The first electron affinity of the potassium atom is 48 kJ/mol. In the gas phase, calcium has a first electron affinity of 2.4 kJ/mol as a free atom. In the gas phase, scandium has a first electron affinity of 17 kJ/mol as a free atom. The first electron affinity of titanium is 7.3 kJ/mol.